DFT results

## SrHCl (P4/nmm)
r2SCAN+rVV10 results
cell volume per atom: 19.2 Å³ per atom
experiment: volume 19.50 Å³/atom (diffraction)

## orthorhombic lithium tin telluride Li4SnTe4 (Aea2)
HSEsol results
cell volume per atom: 29.2 Å³ per atom